DFT results

HoRh2Si2 (I4/mmm)
functional: r2SCAN
maximum zone-center phonon frequency without the nonanalytic correction: 461 cm-1
min. optical phonon freq.: 109 cm-1
root mean square phonon frequency ω$_{rms}$: 255 cm-1

ilmenite-type LiNbO3 (R-3)
functional: r2SCAN
maximum zone-center phonon frequency without the nonanalytic correction: 789 cm-1
position of the strongest Raman peak between 120 and 400 cm⁻¹: 270 cm-1
Raman scattering efficiency of the strongest peak in the 120–400 cm⁻¹ range: 133.6 10⁻⁹ per cm and steradian
differential Raman cross-section per unit volume summed over all non-LO lines between 120 and 400 cm⁻¹: 390.0 10⁻⁹ per cm and steradian
integrated intensity of the strongest Raman peak between 120 and 400 cm⁻¹ relative to the whole spectrum: 11 %
measured: highest zone-centre phonon = 738 cm⁻¹ (powder, Raman scattering)

K$_{2}$BrClF$_{2}$ (Cm, #8)
functional: r2SCAN+rVV10
maximum zone-center phonon frequency without the nonanalytic correction: 345 cm-1
position of the strongest Raman peak between 120 and 400 cm⁻¹: 345 cm-1
Raman scattering efficiency of the strongest peak in the 120–400 cm⁻¹ range: 554.9 10⁻⁹ per cm and steradian
differential Raman cross-section per unit volume summed over all non-LO lines between 120 and 400 cm⁻¹: 1170.9 10⁻⁹ per cm and steradian
integrated intensity of the strongest Raman peak between 120 and 400 cm⁻¹ relative to the whole spectrum: 37 %

anti-K2NiF4-type Ba$_{4}$Bi$_{2}$O
functional: r2SCAN+rVV10
maximum zone-center phonon frequency without the nonanalytic correction: 202 cm-1

LaPt$_{2}$Cd$_{3}$ (P6/mmm, #191)
functional: r2SCAN
maximum zone-center phonon frequency without the nonanalytic correction: 216 cm-1
min. optical phonon freq.: 46 cm-1
frequency of La vibrating in phase with its periodic images: 78 cm-1